Simulation summary

VPt6Sb (P4/mmm)
functional: r²SCAN with spin–orbit coupling
orbital moment μL of V for spins parallel to the c axis: 0.042 Bohr magnetons
V orbital moment for magnetization along the a axis: 0.059 Bohr magnetons

Ba3Pb(SO4)4 (Pm)
functional: DFT (r2SCAN)
convex hull distance ΔE_hull: 3 meV per atom
atomization energy per atom: 4.99 eV atom⁻¹
crystal density: 4.89 g cm⁻³
ΔEf with SOC: -2.217 eV atom⁻¹

orthorhombic BeKPO₄ (Pna2₁, orthorhombic), (100) facet
functional: DFT (r2SCAN)
surface energy σ: 0.57 J/m2

orthorhombic Ni₆Fe₅Ge (Immm, orthorhombic)
functional: DFT (r2SCAN)
largest atomic magnetic moment: 3.03 Bohr magnetons
magnetisation μ0M: 1.545 T
unsigned degree of spin polarisation at EF: 42 %
energy by which FM order is favored over the best competing order: 45 meV per magnetic atom

AgCu2PSe4 (I-42m)
functional: hybrid DFT (HSE06)
ΔEf: -0.26 eV atom⁻¹

monolayer α-In2Se3 (octahedral In down) on Cr(110)
functional: r²SCAN+rVV10
remark: the sheet didn't stay whole
Wad (unrelaxed): 5.863 J/m2
monolayer–substrate separation: 1.848 Å
work function Φ of the contact: 5.013 eV
ΔE_vac on adding the sheet: -0.367 eV

trigonal Hf₂LaN₃ (P-3m1, trigonal)
functional: DFT (r2SCAN)
real part ε1 of the complex permittivity for 633 nm light: -6.9
imaginary permittivity ε″ at 633 nm: 3.9

trigonal Cd₃PbSSe₃ (P3m1, trigonal)
functional: DFT (r2SCAN)
hole effective mass (harmonic mean over directions): 0.801 mₑ

orthorhombic Ga₂MnBa₄S₆F₄ (Cmce, orthorhombic)
functional: DFT (r2SCAN)
√⟨u_a²⟩ of Ga at 298 K: 0.097 Å
b-axis RMS displacement of Ga at 298 K: 0.089 Å
root mean square atomic displacement (Ga, ∥ c, 298 K): 0.096 Å
√⟨u_a²⟩ of S at 298 K: 0.111 Å
b-axis RMS displacement of S at 298 K: 0.097 Å
root mean square atomic displacement (S, ∥ c, 298 K): 0.109 Å

monoclinic Al₂Ge₂O₇ (C2/c, monoclinic)
functional: DFT (LDA)
remark: doubtful: it includes the strain energy of another functional's geometry
ΔEf: -2.64 eV atom⁻¹

Na2NpSbTe4 (P2/m), 121Sb Mössbauer spectrum
functional: r²SCAN+rVV10
isomer shift (IS) at the Sb site relative to InSb: -7.16 mm/s
Sb Mössbauer quadrupole coupling constant e²qQ: -1.66 mm/s
principal component of the electric field gradient at the antimony site: 3.80 ×10²¹ V/m²
electric field gradient asymmetry η at the antimony nucleus: 0.61

crystalline borazine (BNH₂), at 0.5 GPa
functional: HSE06+D3(BJ)
remark: without LO-TO splitting
top zone-centre optical mode: 3647 1/cm
measured: BNH2 (P43212) at ambient pressure: highest zone-centre phonon = 3442 cm⁻¹ (105 K, ATR infrared spectroscopy)

monoclinic CoFeSb₆ (C2/m, monoclinic)
functional: DFT (r2SCAN)
ΔEf: -0.04 eV atom⁻¹

orthorhombic InYBa₂Se₅ (Cmc2₁, orthorhombic)
functional: r²SCAN with spin–orbit coupling
r2SCAN+SOC band gap: 1.51 eV
measured: band gap = 2.31 eV (powder, diffuse reflectance)

orthorhombic OsNd₃ (Pnma, orthorhombic)
functional: DFT (r2SCAN)
Fermi-level density of states: 0.87 per eV per atom

triclinic ReTa₃Bi₁₂O₂₈ (P1, triclinic)
functional: DFT (r2SCAN)
largest atomic magnetic moment: 0.79 Bohr magnetons
magnetisation μ0M: 0.00 T
energy by which FM order is favored over the best competing order: -4 meV per magnetic atom